Calculated properties

We ran r2SCAN shifted to the HSE06 gap on hexagonal Ni₃Rb₂S₄ (P6₃/mmc) and found that its ordinary index no at 589 nm (E ⊥ c) is 2.60 and its real part of the refractive index for E ∥ c at 589 nm is 2.45.
When hexagonal AgBaSb (P6₃/mmc) (calculated at 300 K) is calculated with r2SCAN+rVV10, the lattice contribution to the thermal conductivity parallel to a is 3.5 W/m-K, the κ_lat (b axis) is 3.5 W/m-K and the lattice thermal conductivity κl in the c direction is 2.6 W/m-K.
We ran r²SCAN on tetragonal Pd₁₄NbTi (P4/mmm) and found that its interband imaginary permittivity ε″ at 3 eV is 18 and its interband imaginary permittivity ε″ at 5 eV is 5.4.
When rhombohedral IrAuS₂ (R3̄m) is calculated with r²SCAN, the electric field gradient Vzz at S is 2.12 ×10²¹ V/m², the asymmetry parameter of the electric field gradient at S is 0.00, the magnitude of the S quadrupole coupling constant is 3.55 MHz and the highest ν_NQR(S) is 1.78 MHz.
We ran r²SCAN on tetragonal RuNb₅Ta₄ (P4/mmm) and found that its computed band gap is 0.00 eV.
When the (101̄10) facet of rhombohedral PtSe (R3̄m) (terminated by a half-occupied layer of Se, with Pt beneath) is calculated with r2SCAN+rVV10, the workfunction is 5.28 eV.
We ran r2SCAN+rVV10 with HSE06 band edges on the Al interstitial in 2H-tungsten disulphide (remark: further charges may be stable) and found that its ZPL of the conduction-band-to-defect transition (initial charge state +2) is 1.18 eV, its dFC (electron capture, initial charge state +2) is 0.02 eV, its free-to-bound emission peak (radiative electron capture, initial q = +2) is 1.15 eV and its free-to-bound emission linewidth at 300 K (electron capture in charge state +2) is 0.08 eV.
When rhombohedral Nb₃TiO₆ (R3̄) (calculated at 300 K) is calculated with r2SCAN+U, the median mean free path (MFP) of heat-conducting phonons is 110 nm, the median velocity of the phonons responsible for heat conduction is 3.9 km s⁻¹ and the median relaxation time τ of the heat carriers is 25 ps.
When monoclinic SbNSe (P2₁/c) is calculated with r2SCAN+rVV10 shifted to the HSE06 gap, the computed offset of the absorption onset above the band gap is 0.41 eV, the lowest photon energy with direct absorption coefficient α_dir ≥ 10 μm⁻¹ is 2.42 eV, the direct-transition absorption coefficient α(589 nm) is 0.00 per μm and the maximum theoretical PV efficiency for a 0.5-micrometer-thick absorber (direct absorption only) is 14.3 %.
We ran r2SCAN+rVV10 on the tetragonal InGaAs₂ (001) [zincblende (100)]/orthorhombic barium germanate (001) interface and found that its W_sep is 0.76 J/m2, its minimum atom–atom distance between film and substrate is 1.93 Å and its dipole-induced potential shift at the interface is 2.08 eV.
When MgRuTeO6 (P42nm) is calculated with r²SCAN, the second-order elastic constant C11 is 261 GPa, the second-order elastic constant C12 is 168 GPa, the second-order elastic constant C13 is 128 GPa, the second-order elastic constant C33 is 416 GPa, the second-order elastic constant C44 is 113 GPa and the second-order elastic constant C66 is 200 GPa.
When tetragonal Rh₃Sc₂Y (P4/mmm) is calculated with r²SCAN, the Y 4d contribution to N(EF) in states per eV per Y atom is 0.32, the Sc 3d contribution to N(EF) in states per eV per Sc atom is 0.25 and the Rh 4d contribution to N(EF) in states per eV per Rh atom is 0.29.
When Sr3RhTi2O9 (P-3m1) is calculated with r²SCAN, the volume scaling exponent of the magnetic moment is 0.17 and the hydrostatic bulk modulus is 188 GPa.
We ran r²SCAN on rhombohedral Y₃O₃Se (R3̄) and found that its pressure coefficient of the band gap dE_g/dP is 28.5 meV/GPa, its computed dE_g/d ln V is -3.00 eV, its computed hydrostatic deformation potential of the lowest direct gap (dE/d ln V) is -2.70 eV and its hydrostatic bulk modulus is 105 GPa.
We ran GGA-PBEsol on CdHgZn2Se4 (P3m1) (+6.75% shear strain between [11-20] and [1-100]) and found that its lowest ω_opt(Γ) (< 0 if imaginary) is 21.19 cm^-1.
We ran HSE on hexagonal Ga₂Mo₂C (P6₃/mmc) and found that its density of states within about 0.4 eV of the Fermi energy is 0.310 states/eV per atom, its Voigt–Reuss–Hill shear modulus is 103.2 GPa, its Hill-averaged Young's modulus is 259.1 GPa, its C11 is 297.8 GPa, its C12 is 91.30 GPa and its C13 is 107.5 GPa.
We ran rMS-RPBEl on substitutional Fe on the Ga site in tetragonal GaNi₂O₄ (I4₁/amd) (site fraction 1/4) and found that its density of states within about 0.4 eV of the Fermi energy is 0.435 states/eV per atom, its electron spin polarization in an energy window around EF is 97.60 %, its total spin moment per cell is 17 μB and its max. atomic spin moment ms is 3.916 μB.
We ran r2SCAN+D3(BJ) on MgHf4In5 (P4/mmm) and found that its atomic volume is 21.2 Å³ per atom.
We ran GGA-PBEsol on orthorhombic lutetium nickelate (shear strain of +4.5% between the [010] and [100] directions) and found that its density of states within about 0.4 eV of the Fermi energy is 0.307 states/eV per atom, its electron spin polarization in an energy window around EF is 2.50 %, its max. atomic spin moment ms is 0.636 μB, its elastic strain energy is 6.791 meV per atom and its stress in shear is 4.810 GPa. In experiments on LuNiO3 (Pnma), the ordered moment is 1.4 μB (for Ni, the larger of two Ni sites' moments, at 2 K, by neutron diffraction, on a powder).
We ran HSE on AlScIn2N4 (Cmmm) and found that its atomic volume is 11.2 Å³ per atom.
We ran r²SCAN on orthorhombic Cu₂AgF₅ (Cmcm) and found that its VB1–VB2 splitting in the spin channel of the VBM is 0.00 eV.
We ran r²SCAN on rhombohedral SnBi₂CaO₆ (R3) (+1% uniaxial deformation along [112̄0]) (remark: without LO-TO splitting) and found that its highest optical phonon frequency at Γ is 626 cm^-1.
When hexagonal Nb₆InTe₈ (P6̄) is calculated with r²SCAN, the lightness in the CIE L*a*b* color space is 73, the redness (a*) is 0.00, the CIELAB b* is 2 and the C* value in CIELAB color space is 2.
When tetragonal CdSiN₂ (I4̄2d) is calculated with r²SCAN, the average Bader charge of Cd is 1.05 e, the average Bader charge of Si is 3.17 e and the average Bader charge of N is -2.11 e.